[HSE06] perovskite KTO, under uniaxial strain of +2% in the [111] direction: volume per atom = 12.8 Å³ per atom; vs experimental value: unstrained KTaO3 (Pm-3m): volume = 12.69 Å³/atom (298 K, diffraction)
[HSE06] trigonal InAl₃N₄ [P3m1, trigonal], under uniaxial strain of +1% in the [0001] direction: calculated band gap = 2.48 eV